Formula	Symmetry	Case	Method	Remark	Result	measured
Ti3Ni4Zn	C2/m	-	PBEsol	-	density of states within about 0.4 eV of the Fermi level 0.972 states/eV per atom	-
Fe3Co4NiB4	Amm2	Pt substituting for Fe (next to 4 B, 6 Co, 4 Fe and 1 Ni), 1 in 9	PBEsol	-	density of states within about 0.4 eV of the Fermi level 0.925 states/eV per atom; spin polarisation near the Fermi level -36.58 %; net spin moment of the cell 25.77 μB; largest spin moment on one atom 2.087 μB	-
LuCo$_3$B$_2$	P6/mmm, #191	Sc$_{Lu}$, substituted fraction x = 1/6	r2SCAN	-	density of states within about 0.4 eV of the Fermi level 0.558 states/eV per atom	-
TaCo$_2$	Fd-3m, #227	Cr$_{Co}$, substituted fraction x = 1/16	HSEsol	doubtful: the cell isn't fully relaxed	density of states within about 0.4 eV of the Fermi level 0.547 states/eV per atom; spin polarisation near the Fermi level 33.46 %; net spin moment of the cell 32.22 μB; largest spin moment on one atom 2.169 μB	-
C$_{10}$H$_8$Cl$_2$AgI$_2$N$_2$	P-1, #2	ε$_{biax}$ = -3.6% in the (001) plane, all other strains zero	r2SCAN+D3(BJ)	-	density of states within about 0.4 eV of the Fermi level 0.109 states/eV per atom; energy relative to the unstrained cell 4.119 meV/atom; mean in-plane stress, positive in tension -1.578 GPa	-
Fe$_5$Al$_3$B$_2$	P4/mbm, #127	V$_{Al}^{0}$ (15-fold site), 40 atoms per supercell	HSE06	-	density of states within about 0.4 eV of the Fermi level 0.265 states/eV per atom; spin polarisation near the Fermi level -19.86 %; largest spin moment on one atom 2.432 μB	-
ScHf$_2$Ir$_9$	P4/mmm, #123	-	rMS-RPBEl	-	density of states within about 0.4 eV of the Fermi level 0.847 states/eV per atom	-
RhPtGe	F-43m, #216	V$_{Pt}^{0}$, 24 atoms per supercell	LDA	-	density of states within about 0.4 eV of the Fermi level 0.411 states/eV per atom	-
Pt4Al3GaGe4	P-43m	-	r2SCAN	doubtful	density of states within about 0.4 eV of the Fermi level 0.352 states/eV per atom	-
BaFe2Al9	P6/mmm	neutral Al vacancy (10-fold site), 24-atom cell	r2SCAN	-	density of states within about 0.4 eV of the Fermi level 0.511 states/eV per atom	-
ZrSc$_2$Pt$_3$Pd$_3$In$_3$	Imm2, #44	ε$_{biax}$ = +2% in the (100) plane, all other strains zero	HSE06	-	density of states within about 0.4 eV of the Fermi level 0.415 states/eV per atom; energy relative to the unstrained cell 13.75 meV/atom; mean in-plane stress, positive in tension 5.895 GPa	-
La$_2$Zn$_3$Ge	Pmm2, #25	Cd$_{Zn}$ (next to 2 Ge and 1 Zn), substituted fraction x = 1/12	r2SCAN+D3(BJ)-ATM+SOC	-	density of states within about 0.4 eV of the Fermi level 0.758 states/eV per atom	-
MgRhGa	P31m, #157	Cd$_{Mg}$, substituted fraction x = 1/9	vdW-DF	-	density of states within about 0.4 eV of the Fermi level 0.379 states/eV per atom	-
Ta3Mo5	I4mm	-	PBEsol	-	density of states within about 0.4 eV of the Fermi level 0.520 states/eV per atom	-
monoclinic Cu4Si2SeSTe4	Cm	-	MS-B86bl	-	density of states within about 0.4 eV of the Fermi level 0.260 states/eV per atom	-
TiMoS$_2$Se$_2$	Pm, #6	-	HSE06	doubtful: the average over energy may be far from the value at the Fermi level itself, and can even change the other way	density of states within about 0.4 eV of the Fermi level 0.099 states/eV per atom	-
β-LiSn	I41/amd	neutral Sn vacancy (site 1 of 2), 24-atom cell	LDA	-	density of states within about 0.4 eV of the Fermi level 0.324 states/eV per atom	-
ordered ZrIn$_{0.5}$Al$_{0.5}$	Cmmm, #65	-	r2SCAN	-	density of states within about 0.4 eV of the Fermi level 0.643 states/eV per atom	-
In6AsSb5	P-1	Si substituting for Sb (site 3 of 3), 1 in 10	r2SCAN	-	density of states within about 0.4 eV of the Fermi level 0.531 states/eV per atom	-
Zr$_6$CuGa$_2$	P31m, #157	Ge$_{Ga}$, substituted fraction x = 1/12	optPBE-vdW	-	density of states within about 0.4 eV of the Fermi level 1.166 states/eV per atom	-
TaNiP	Pnma, #62	-	HSE06	-	density of states within about 0.4 eV of the Fermi level 0.198 states/eV per atom	-
ZrSnS$_2$TeSe	Pm, #6	(2,2) superlattice	HISS+SOC	-	density of states within about 0.4 eV of the Fermi level 0.126 states/eV per atom	-
Mo$_2$AlN	P-6m2, #187	-	r2SCAN	-	density of states within about 0.4 eV of the Fermi level 0.629 states/eV per atom	-
FeO	Cmc2$_1$, #36	using the CoO cell parameters	SCAN+rVV10	-	density of states within about 0.4 eV of the Fermi level 0.683 states/eV per atom; largest spin moment on one atom 3.565 μB	FeO (Fm-3m): ordered moment = 4.03 μB (for Fe, for the composition Fe₀.₉₉O, at 8 K, by neutron diffraction, on a powder)
Sr2Ni2Cu2SiGe	P3m1	2 + 2 superlattice	r2SCAN	doubtful: differences from other cells or methods may come from unequal k-meshes, smearings or other settings	density of states within about 0.4 eV of the Fermi level 0.455 states/eV per atom	-
CrWCN	P3m1, #156	O$_{N}$, substituted fraction x = 1/9	PBEsol	-	density of states within about 0.4 eV of the Fermi level 0.525 states/eV per atom; spin polarisation near the Fermi level 12.20 %; net spin moment of the cell 2.443 μB; largest spin moment on one atom 0.776 μB	-
Cu$_2$ZnSnS$_4$	P-42m, #111	V$_{Sn}^{0}$, 32 atoms per supercell	PBEsol	-	density of states within about 0.4 eV of the Fermi level 0.525 states/eV per atom	-
IrRh$_3$Al$_{12}$	Imm2, #44	under +1.8% shear between [100] and [001]	r2SCAN	-	density of states within about 0.4 eV of the Fermi level 0.188 states/eV per atom; energy relative to the unstrained cell 0.836 meV/atom; shear stress 0.954 GPa	-
NbPdSi	Pnma, #62	under biaxial strain of +2% in the (001) plane	PBEsol	-	density of states within about 0.4 eV of the Fermi level 0.564 states/eV per atom; energy relative to the unstrained cell 12.14 meV/atom; mean in-plane stress, positive in tension 6.474 GPa	-
CdZn$_2$O$_3$	Fmmm, #69	-	PBEsol	doubtful: it relaxed to a cell whose proportions differ from the given one's by over 8%	density of states within about 0.4 eV of the Fermi level 0.106 states/eV per atom	-
GeC$_2$As$_4$	Pn-3m, #224	-	r2SCAN	-	density of states within about 0.4 eV of the Fermi level 0.849 states/eV per atom	-
Bi2Te3-type In$_2$Te$_3$	R-3m, #166	Au$_{In}$, 12.5% Au doping	rVV10	-	density of states within about 0.4 eV of the Fermi level 0.458 states/eV per atom	-